| Formula | Space group | System | Theory | Result | experiment |
|---|---|---|---|---|---|
| ordered Cs2PtSTe0.5Se0.5 | Cm, no. 8 | - | PBEsol | lattice parameter a 8.577 Å; lattice parameter b 10.63 Å; unit-cell edge length c 7.593 Å; crystallographic density Dx 6.389 g/cm^3; average nearest-neighbor distance ⟨dNN⟩ 2.854 Å; conventional unit cell angle β 116.5 deg | - |
| Nb | Im-3m | - | r²SCAN+D4 | lattice parameter a 3.297 Å | a = 3.3 Å (body-centred cubic, 300 K, X-ray diffraction) |
| pyrite FeS2 | Pa-3 | - | BEEF-vdW | lattice parameter a 5.439 Å | a = 5.417 Å (pyrite) |
| GaIrO4 | I4_1md, no. 109 | - | r2SCAN | lattice parameter a 6.334 Å; unit-cell edge length c 6.143 Å; crystallographic density Dx 8.783 g/cm^3; average nearest-neighbor distance ⟨dNN⟩ 1.926 Å; mean Ga–neighbor distance (6 nearest neighbors) 1.965 Å | - |
| ordered Hf0.25Ti0.75Ge | Pmmm, no. 47 | - | r2SCAN | lattice parameter a 3.753 Å; lattice parameter b 4.769 Å; unit-cell edge length c 7.467 Å | - |
| CdRb2Ge | Cmcm, no. 63 | - | r2SCAN | lattice parameter a 11.01 Å; lattice parameter b 8.359 Å; unit-cell edge length c 6.491 Å | - |
| AgAu5Pd6 | P2/m, no. 10 | - | PBEsol | lattice parameter a 4.873 Å; lattice parameter b 5.609 Å; unit-cell edge length c 6.880 Å; crystallographic density Dx 15.29 g/cm^3; average nearest-neighbor distance ⟨dNN⟩ 2.799 Å; conventional unit cell angle β 90.32 deg | - |
| CuYb2BaO5 | Pnma, no. 62 | - | PBE+D3 | lattice parameter a 12.033 Å; lattice parameter b 5.596 Å; unit-cell edge length c 7.133 Å | a = 12.065, b = 5.615, c = 7.057 Å (diffraction, on the paper's own axes) |
| ordered PbSe0.25Te0.75 | R-3m, no. 166 | - | r2SCAN | lattice parameter a 4.558 Å; unit-cell edge length c 44.62 Å; crystallographic density Dx 8.010 g/cm^3; average nearest-neighbor distance ⟨dNN⟩ 3.205 Å | - |
| VPt3 | Pm-3m | - | r2SCAN | lattice parameter a 3.898 Å; crystallographic density Dx 17.84 g/cm^3; average nearest-neighbor distance ⟨dNN⟩ 2.756 Å; smallest first-neighbour distance of vanadium 2.756 Å; maximum first-shell bond length around vanadium 2.756 Å | a = 3.87 Å (diffraction) |
| Co2RhSc3 | I4/mmm, no. 139 | P = 1.5 GPa | r2SCAN | lattice parameter a 4.470 Å; unit-cell edge length c 18.96 Å; crystallographic density Dx 6.235 g/cm^3; average nearest-neighbor distance ⟨dNN⟩ 2.730 Å; smallest first-neighbour distance of cobalt 2.719 Å; maximum first-shell bond length around cobalt 2.748 Å | - |
| Al3IrHf2 | R-3m, no. 166 | - | r2SCAN | lattice parameter a 5.225 Å; unit-cell edge length c 12.64 Å | - |
| Ti2AgAl3 | P3m1 | - | r2SCAN | lattice parameter a 2.923 Å; unit-cell edge length c 13.52 Å; crystallographic density Dx 4.723 g/cm^3; average nearest-neighbor distance ⟨dNN⟩ 2.797 Å | - |
| Nb7Co6 | R-3m | - | r2SCAN | lattice parameter a 4.954 Å; unit-cell edge length c 25.87 Å; crystallographic density Dx 9.095 g/cm^3; average nearest-neighbor distance ⟨dNN⟩ 2.530 Å | - |
| wolframite TaInO4 | P2/c, no. 13 | - | HSE06+D3 | lattice parameter a 4.811 Å; lattice parameter b 5.753 Å; unit-cell edge length c 5.132 Å; crystallographic angle β 91.30 deg | a = 4.826, b = 5.775, c = 5.155 Å (wolframite, powder XRD, on the paper's own axes) |
| PtIn2 | Fm-3m | - | r2SCAN | lattice parameter a 6.406 Å; crystallographic density Dx 10.73 g/cm^3; average nearest-neighbor distance ⟨dNN⟩ 2.774 Å; smallest first-neighbour distance of indium 2.774 Å; maximum first-shell bond length around indium 2.774 Å | a = 6.366 Å (cubic), density 10.94 g/cm³ (damiaoite) |